| crystal | symmetry | system | theory | result | observed |
|---|---|---|---|---|---|
| LaRhF6 | #225 | - | DFT (r2SCAN) | strongest infrared line wavenumber 503 cm^-1; maximum IR mode intensity 2780 km/mol; combined IR intensity of all vibrational modes 3269 km/mol; max. polar LO freq. 621 cm^-1 | - |
| Na3BP2 | #14 | Ni_{Na}, Wyckoff 4e, x = 0.26, y = 0.71, z = 0.18 | r2SCAN with HSE06 band edges | zero-phonon line for hole capture in charge state -1 1.62 eV; Franck–Condon relaxation energy on hole trapping by the -1 charge state 0.34 eV; mean phonon energy ħω for hole capture at q = -1 52 meV; lower limit of the Huang-Rhys parameter for hole capture at q = -1 6.4; classical barrier height E_b for nonradiative h⁺ capture at q = -1 1.21 eV; emission maximum assuming radiative hole capture by a center of charge -1 1.28 eV | - |
| CdS | #186 | under 1.5 GPa pressure | Stillinger-Weber (force field) | average volume per atom 24.2 Å3/atom | CdS (F-43m) at ambient pressure: volume 24.81 Å³/atom (diffraction) |
| (101) Sc4CON2 surface | #139 | a half-occupied layer of ScO termination above ScN | DFT (r2SCAN) | surface energy 1.99 J m⁻² | - |